HfMo5Ga2 (P-4m2) by r2SCAN meta-GGA → volume 15.7 Å³/atom
CaZrO3 (R-3c) by DFT (PBEsol) → volume 13.0 Å³/atom [measured: CaZrO3 (Pm-3m): volume = 12.99 Å³/atom (diffraction)]
trigonal HfSSe (P3m1, #156) by vdW-DF2 → volume 26.2 Å³/atom
wulfenite (lead molybdate) (I41/a, #88) by r²SCAN+U → volume 15.0 Å³/atom [measured: volume = 14.90 Å³/atom (diffraction)]
tetragonal Ce2SrS4 (I-42d, #122) by r2SCAN meta-GGA → volume 23.9 Å³/atom
Sc2Ni2Zn (Immm), -0.75% biaxial strain in the (010) plane by PET-OMAD-S (machine-learned potential) → volume 15.2 Å³/atom
Ta2RhNiCu2Al2 (P-4m2) by r2SCAN meta-GGA → volume 13.9 Å³/atom
trigonal PtRhCaO6 (P312, #149) by HSE06 hybrid DFT → volume 12.8 Å³/atom
tetragonal SnTi4GeAs2Te4 (I-42m, #121) by rVV10 → volume 21.4 Å³/atom
orthorhombic Hg2Ag2AsI3 (Pmc21, #26), NM calculation by r2SCAN meta-GGA → volume 34.6 Å³/atom
ZrNiAl-type AlPdY by r2SCAN meta-GGA → volume 19.9 Å³/atom
trigonal Al2NbTi3N2 (P3m1, #156) by r2SCAN meta-GGA → volume 13.3 Å³/atom